Computed values

## FrYS2 (space group R-3m)
r²SCAN+rVV10 results
hole mass (in the ab plane): 1.2 m_e
hole mass (along c): 1.3 m_e

## Rb3Ac2BiSe6 (space group C2/m)
r²SCAN+rVV10 results
hole mass (along b): 2.1 m_e
hole mass (at 2° from a): 2.1 m_e
hole mass (at 2° from the normal to the ab plane): 19 m_e

## Ba2HfTiO6 (space group P4mm)
HSE06, of the electrons alone, at long wavelengths results
birefringence: 0.051
refractive index: 2.106

## Cs2USb2S6 (space group C2/m)
r²SCAN+rVV10 results
field gradient Vzz (Sb): -32.4 ×10²¹ V/m²
field gradient's asymmetry (Sb): 0.50
quadrupole coupling size (Sb): 426 MHz
highest NQR line (Sb): 122 MHz

## KSn2VCl8 (space group P-1)
r²SCAN+U+rVV10 results
electron density of states mass: 6.6 m_e
effective density of conduction states at 300 K: 4.3e+20 per cm³
distance to the next conduction band of its spin: 1.22 eV
distance to the conduction bottom of the other spin: 1.22 eV
hole mass: 3.2 m_e
hole density of states mass: 2.8 m_e

## V2W2Mo3 (space group C2/m)
DFT-r2SCAN results
volume: 15.0 Å³/atom

## TiTaMoMn (space group P4mm)
DFT-r2SCAN results
states at Fermi level with spin-orbit coupling: 1.02 per eV per atom

## Pb2MgN6C6O6 (space group R-3), cell parameters taken from Ba2MgN6C6O6
HSE06+BSE results
binding energy of the lowest direct exciton: 0.758 eV
energy of the lowest bright exciton: 4.340 eV
refractive index at 589 nm with excitons: 2.280

## Ba3Ga2Ge4 (space group P31m)
r²SCAN with the coupling to phonons results
Sommerfeld coefficient γ in r2SCAN: 19.36 mJ/(mol K²)

## AgZnScSe3 (space group Cm)
DFT-PBEsol results
lowest optical phonon at the zone centre (negative if imaginary): 30.23 cm⁻¹

## Cs2PtF6 (space group P-3m1), Sr substituting for Cs, 25% Sr
DFT-PBEsol results
net spin moment of the cell: 1 μB
largest spin moment on one atom: 0.651 μB

## SrAs (space group P-62m), Se-on-As substitution, Wyckoff position 4h (1/3, 2/3, 0.21)
DFT-HSE06 results
remark: further charges may be stable
transition level above valence band (0/-1): 0.25 eV
transition level below conduction band (0/-1): 0.41 eV

## potassium molybdate (K2MoO4) (space group C2/m)
r²SCAN+rVV10 results
volume: 17.6 Å³/atom
measured: volume = 18.21 Å³/atom (diffraction)

## Mg2Ge3O8 (space group C2/m)
r²SCAN shifted to the HSE06 gap results
refractive index at 589 nm (perpendicular to the bc plane): 1.77
refractive index at 589 nm (along b): 1.82
refractive index at 589 nm (along c): 1.82

## Zr2Nb2Pd (space group I4/mmm)
DFT-r2SCAN results
resistivity times mean free path along worst axis: 15.7 ×10⁻¹⁶ Ω m²

## Sc3CoRu2 (space group P4/mmm)
DFT-r2SCAN results
remark: metallic, and in good metals electrons carry most of the heat
bulk over shear modulus: 2.22
longitudinal sound speed: 5.53 km/s
transverse sound speed: 2.93 km/s
mean sound speed: 3.28 km/s
Debye temperature: 387 K
minimum lattice thermal conductivity: 1.0 W/(m K)